With DFT (PBE), we obtain for KSrCO$_3$F (No. 187) (under biaxial strain of +1% in the (11$\bar{2}$0) plane) a static dielectric constant of 11.9. Calculations on Sn$_3$SeS$_2$ (No. 40) with r2SCAN meta-GGA yield a static dielectric constant of 34.0. Calculations on MgIn$_2$SiP$_4$ (No. 121) with r2SCAN meta-GGA yield a static dielectric constant of 11.4. With PBE+D3(BJ), we obtain for diphosphorus triselenide (P$_2$Se$_3$) (No. 14) a static dielectric constant of 12.4. With DFT (PBE), we obtain for ordered Sc$_{0.25}$Al$_{0.75}$N (No. 215) a static dielectric constant of 10.1. In the lab, Sc0.25Al0.75N (alloy, wurtzite, P63mc) shows a static permittivity of 22 (film, along c, 300 K, capacitance-voltage). Calculations on ordered SnS$_{1.5}$Se$_{0.5}$ (No. 156) (at 4 GPa) with PBE+D3(BJ) (remark: doubtful) yield a static dielectric constant of 18.5. With PBE+D3(BJ), we obtain for 2H-tungsten diselenide (under biaxial strain of +0.8% in the (0001) plane) a static dielectric constant of 13.3. In experiments on unstrained WSe2 (P63/mmc), the static permittivity is 16 (in the basal plane). Calculations on anatase-type stannic oxide with DFT (PBEsol) yield a static dielectric constant of 9.6. Experimentally, SnO2 (P42/mnm) has a static permittivity of 9 (ceramic). Calculations on rock-salt sodium iodide with DFT-LDA yield a static dielectric constant of 6.9. In experiments on NaI (Fm-3m), the static permittivity is 7.28 (NaCl type). With DFT (PBEsol), we obtain for Sr2PdTiO6 (C2/m) a static dielectric constant of 42.6. With r2SCAN meta-GGA, we obtain for xenotime-type lutetium orthophosphate a static dielectric constant of 8.7. Calculations on CaPb$_2$Br$_6$ (No. 71) with r2SCAN meta-GGA yield a static dielectric constant of 27.2. With DFT (PBEsol), we obtain for LiSr2ReO6 (I4/m) a static dielectric constant of 23.1. With r2SCAN+rVV10, we obtain for Rb$_2$MoSe$_4$ (No. 11) a static dielectric constant of 7.3. Calculations on CsK2Sb (Fm-3m) with r2SCAN+rVV10 yield a static dielectric constant of 13.3. Calculations on corundum-type In2O3 (R-3c) (+4.5% shear strain between [1-100] and [0001]) with r2SCAN meta-GGA yield a static dielectric constant of 12.3. Calculations on MgZnO2 (R-3m) (-1.5% uniaxial strain along [0001]) with DFT (PBEsol) yield a static dielectric constant of 15.6. With DFT (PBEsol), we obtain for Li8PbO6 (R-3) a static dielectric constant of 12.4. Calculations on Li$_2$MgBr$_4$ (No. 121) with r2SCAN+rVV10 yield a static dielectric constant of 4.4. Calculations on perovskite-type rubidium niobate (No. 38) (under biaxial strain of -1.5% in the (001) plane) with DFT (PBEsol) yield a static dielectric constant of 35.9. Measurements on unstrained RbNbO3 (Amm2) find a static permittivity of 76 (powder, 200 K, dielectric measurement). With DFT (PBE), we obtain for Mg$_4$SnSiO$_8$ (No. 216) (under biaxial strain of +3% in the (001) plane) a static dielectric constant of 11.5. With r2SCAN meta-GGA, we obtain for NaSi$_2$BO$_6$ (No. 5) a static dielectric constant of 5.3. With r2SCAN+rVV10, we obtain for half-Heusler ZrPtSn a static dielectric constant of 19.5. With HSE06 hybrid DFT, we obtain for CaHgB$_4$O$_8$ (No. 2) a static dielectric constant of 6.5. With DFT (PBEsol), we obtain for BaPbW$_2$O$_8$ (No. 82) a static dielectric constant of 20.7. Calculations on zinc-blende cadmium sulphide ((001) plane strained biaxially by +4.5%, remaining dimensions unchanged) with DFT (PBEsol) (remark: doubtful) yield a static dielectric constant of 11.7. Experiment gives unstrained CdS (wurtzite, zincblende) a static permittivity of 8.9 (300 K). With r2SCAN meta-GGA, we obtain for La(CN2)Cl (P21/m) a static dielectric constant of 13.8. Calculations on beta-yttrium pyrosilicate (No. 12) with DFT (PBEsol) yield a static dielectric constant of 9.1. With r2SCAN meta-GGA, we obtain for yttrium metaborate (YB$_3$O$_6$) (No. 72) a static dielectric constant of 8.2. With DFT (PBE), we obtain for cubic strontium fluoride (No. 225) (under biaxial strain of +0.5% in the (110) plane) a static dielectric constant of 8.0. Measurements on unstrained SrF2 (fluorite, Fm-3m) find a static permittivity of 6.19 (80 K). Calculations on Li$_2$Zn$_2$AsP (No. 115) with DFT (PBE) (remark: doubtful) yield a static dielectric constant of 17.8. Calculations on PdP$_4$S$_3$ (No. 217) with r2SCAN+rVV10 yield a static dielectric constant of 6.1.